Calculated properties

Compound  Symmetry  System  Method  Remark  Result  lab value
orthorhombic Fe1 Ge1  Immm  -  r²SCAN  -  formation energy with respect to competing phases 48 meV/atom; total DOS at the Fermi energy 0.43 per eV per atom  -
monoclinic Hf1 O8 Ti1 Zr2  Pm  -  GGA-PBEsol  -  volume 19.7 A^3/atom  -
tetragonal Ag1 Al4 Ba2 Si3  P-4m2  -  r²SCAN  -  R(450 nm) 54 %; R(550 nm) 55 %; R(633 nm) 53 %; R(650 nm) 54 %  -
triclinic As2 Bi3 O10  P-1  -  r2SCAN shifted to the HSE06 gap  -  refractive index at 589 nm for light polarized almost perpendicular to the bc plane 2.15; n at 589 nm along the indicatrix axis 8° from the crystallographic c axis 2.33; RI (λ = 589 nm, close to the ac-plane normal) 2.55  -
triclinic C6H5IN2  P-1  at 4 GPa  HSE06+D3  -  electron effective mass m* 1.35 m_0  -
(111)-oriented MgCu4Sn-type LaMgNi4 surface  -  a half layer of Mg termination above Ni  r²SCAN  -  work function 3.62 eV  -
orthorhombic Bi1 Fe1 O7 Y2  Imma  -  r2SCAN+U  -  second-order elastic constant C44 71.0 GPa; second-order elastic constant C55 95.9 GPa; second-order elastic constant C66 100 GPa  -
orthorhombic Al1 In2 N4 Sc1  Cmmm  -  TASK  doubtful  hole effective mass (harmonic mean over directions) 0.462 m_0  -
rhombohedral At1 F2 K1  R-3m  -  r²SCAN  -  number of electrons in occupied 3p states per K atom 6.0; VBM-referenced center of mass of the occupied K 3p partial DOS -12.61 eV; number of electrons in occupied 6p states per At atom 4.4; VBM-referenced center of mass of the occupied At 6p partial DOS -1.56 eV; number of electrons in occupied 2p states per F atom 5.6; VBM-referenced center of mass of the occupied F 2p partial DOS -4.27 eV  -
α-TeO2  P41212  -  r²SCAN  -  frequency of the highest polar LO mode 800 1/cm  -
CaPtSi3  I4mm  -  PBEsol + SOC  -  resistivity ρ_a at T = 300 K 22 uOhm cm; electrical resistivity along the c axis at 300 K 27 uOhm cm  -
tetragonal Sb2 Ti1  P4/nmm  -  TPSS  -  volume 22.4 A^3/atom  Sb2 Ti1 (I4/mcm): volume 21.51 Å³/atom (293 K, diffraction)
cubic Hf1 Ir1 Ru1 Zr1  F-43m  193Ir Mössbauer effect  r²SCAN  -  Ir IS vs. Ir metal 1.55 mm/s; electric quadrupole splitting at the iridium nucleus 0.00 mm/s  -
rhombohedral As1 Li1 O4 Zn1  R3  -  HSE06  -  calculated smallest direct gap 5.22 eV  -
monoclinic Ni1 O10 P2 Ti2  P21/c  -  r2SCAN+U  -  shear modulus G 63.3 GPa; Young's modulus (Y) 161 GPa; Poisson coefficient 0.27; ρ 3.62 g/cm3; bulk modulus (K) 113 GPa; Ranganathan–Ostoja-Starzewski anisotropy index 0.33  -
cubic Hg3 Mg1 S4  P-43m  Mg vacancy  r2SCAN+rVV10 with HSE06 band edges  -  zero-phonon line energy E_ZPL for capture of a hole by the defect with charge +3 0.70 eV; Franck-Condon shift d_FC for capture of a hole by a center of charge +3 1.11 eV  -
orthorhombic Cu1 Ni2  Immm  -  r²SCAN  -  imaginary dielectric function ε_2 (interband only) at 3 eV 9.9; imaginary dielectric function ε_2 (interband only) at 5 eV 4.1  -
NaRa2O6Br  Fm-3m  -  TM  -  electron effective mass m* 0.41 m_0  -
tetragonal Cu3 Te2  P-421m  -  r²SCAN  -  calculated E_gap with SO coupling 0.00 eV  -
orthorhombic Bi4 La5 Se1  Immm  -  r2SCAN+rVV10  -  second-order elastic constant C44 19.4 GPa; second-order elastic constant C55 61.6 GPa; second-order elastic constant C66 20.2 GPa  -
orthorhombic Ag2 F6 Y1  Immm  -  r²SCAN  -  number of electrons in occupied 4d states per Ag atom 9.6; occupied Ag 4d band center relative to the Fermi level -1.54 eV; number of electrons in occupied 4d states per Y atom 0.9; occupied Y 4d band center relative to the Fermi level -4.51 eV; number of electrons in occupied 2p states per F atom 5.6; occupied F 2p band center relative to the Fermi level -3.72 eV  -
triclinic Ni1 O9 P3  P-1  -  HSE06  -  largest unsigned sphere-projected magnetic moment among nickel sites 1.81 μ_B; largest unsigned sphere-projected magnetic moment among oxygen sites 0.43 μ_B  -
Ti8O15  P1  -  r2SCAN+U  -  effective electron mass along a direction 13° from [010] 3.8 m_0; m_e* (6° from [100]) 4.7 m_0; conduction-band effective mass normal to the (001) plane 10 m_0  -
cubic F12 K1 Li4 Pd3  Im-3  -  r²SCAN  -  vibrational contribution to the free energy at 50 K 52 meV/atom; vibrational contribution to the free energy at 100 K 50 meV/atom; vibrational contribution to the free energy at 200 K 39 meV/atom; vibrational contribution to the free energy at 298 K 19 meV/atom; vibrational contribution to the free energy at 600 K -80 meV/atom; vibrational contribution to the free energy at 1000 K -269 meV/atom  -
cubic Br1 Cs3 O4 S1  P-43m  -  HSE06  -  min. optical phonon freq. at Γ (imag. as negative) -44.07 1/cm  -
(001)-oriented orthorhombic B3 W2 Zr1 surface  Cmcm  -  r²SCAN  -  E_surf 2.97 J/m²  -
orthorhombic Ge1 Rh2 Sn1  Pmmn  -  r²SCAN  -  unscreened Drude plasma frequency ħω_p 5.44 eV; lowest bare plasma energy over all polarisations 4.32 eV; lowest bulk plasmon energy 18.11 eV; localized surface plasmon resonance quality factor −ε_1/ε_2 at 633 nm 0.18; total solar absorptance of an opaque surface 44 %; T_vis of a 10 nm film 31 %  -
cubic Ga1 Mn1 Ni1 Ti1  F-43m  -  r²SCAN  -  ρ 7.23 g/cm3  -
tetragonal In2 Pt1 Ru1  P4/mmm  -  HSE06  -  largest unsigned sphere-projected magnetic moment among ruthenium sites 0.30 μ_B  -
tetragonal Au1 Cs4 O2 Rb1 Se1  P4/mmm  -  r²SCAN  -  stiffness matrix element C33 52.67 GPa; stiffness matrix element C44 6.02 GPa; Poisson's ratio from the Hill-averaged bulk and shear moduli 0.323; polycrystalline P-wave velocity 2.679 km/s; transverse wave speed c_T in a polycrystalline solid 1.370 km/s; Debye temperature from elastic wave velocities 137.5 K  -
hexagonal Fe3 Sn1 Ti2  P63/mmc  -  r²SCAN  -  Bader volume averaged over Ti sites 11.8 Å^3; Bader volume averaged over Fe sites 15.0 Å^3; Bader volume averaged over Sn sites 21.1 Å^3  -
monoclinic Br2 Ga1 I1  C2/m  -  r2SCAN+D3(BJ)  doubtful  hole effective mass (harmonic mean over directions) 0.914 m_0  -